Calculated properties

1. Ag11Sb3 [Amm2]: r2SCAN Ag 4d PDOS per atom integrated over occupied states 9.9, silver 4d band centre (filled states only, Fermi level at zero) -5.01 eV, Sb 5s PDOS per atom integrated over occupied states 1.8, antimony 5s band centre (filled states only, Fermi level at zero) -9.59 eV, Sb 5p PDOS per atom integrated over occupied states 3.9, antimony 5p band centre (filled states only, Fermi level at zero) -3.56 eV
2. CaIrIn4 [Cmcm]: r2SCAN heat of formation -0.44 eV per atom
3. Ni2PtCu2Zn2 [C2/m]: r2SCAN real permittivity ε′ at 633 nm -8.1, imaginary part of the dielectric constant at a wavelength of 633 nm 20
4. Ti2VRuN4 [P-6m2]: HSE06 (remark: without LO-TO splitting) highest Γ-point phonon frequency 705 cm^-1
5. Sr2SnS4 [Ama2]: r2SCAN and r2SCAN+rVV10 high-frequency dielectric constant 4.82, ionic part of the relative permittivity 5.88, RI 2.19, birefringence 0.077, sub-bandgap reflectance 0.140, αel 25.0 Å³ per formula unit
6. NiAs-type TiS: PBEsol average volume per atom 14.3 A^3/atom; vs measured: volume = 15.18 Å³/atom (diffraction)
7. MnGa4 [Im-3m], (110)-oriented surface, terminated by 2 Ga, with MnGa2 beneath: r2SCAN E_vac − EF 4.18 eV
8. geikielite (MgTiO3) [R-3], -4.5% uniaxial strain along [0001]: PBEsol elastic strain energy 15.54 meV per atom, uniaxial stress σ (positive in tension) -10.69 GPa
9. CeGaBr [P-3m1]: r2SCAN+rVV10 conduction-band density-of-states effective mass 1.0 m₀, effective density of states in the conduction band at 300 K 2.6e+19 per cm³, CB1–CB2 separation within the CBM spin channel 0.06 eV, effective mass of holes 3.0 m₀, mh* (DOS) 3.3 m₀, VB effective density of states at 300 K 1.5e+20 per cm³
10. TbPtGa [Pnma]: r2SCAN optical absorption per unit volume of a small spherical particle in water between 400 and 700 nm 21 μm²/μm³, optical absorption per unit volume of a small spherical particle in water between 700 and 1350 nm 6.1 μm²/μm³
11. CdCN2 [R-3m], +1.5% biaxial strain in the (11-20) plane: HSE06+BSE binding energy of the lowest Q = 0 exciton 0.411 eV, index of refraction at 589 nm (excitons included) 2.161
12. ordered Ga0.75Al0.25Sb [P-43m]: r2SCAN Fröhlich binding energy for holes 2 meV, large-polaron binding energy for electrons 1 meV
13. Nd3CuGeS7 [P63]: r2SCAN stiffness matrix element C11 124 GPa, stiffness matrix element C12 40.7 GPa, stiffness matrix element C13 50.9 GPa, stiffness matrix element C33 95.8 GPa, stiffness matrix element C44 37.4 GPa
14. orthorhombic CsSnBr3: r2SCAN+rVV10+SOC average volume per atom 35.6 A^3/atom
15. C30H30N6O4 [P-1]: r2SCAN+rVV10 electron effective mass m* 16.00 m₀
16. C2HgN2S2 [C2/m], at 2 GPa: PET-OMAD-S+D3(BJ) (machine-learned potential) average volume per atom 16.4 A^3/atom; vs measured: C2HgN2S2 (C2/m) at ambient pressure: volume = 20.12 Å³/atom (diffraction)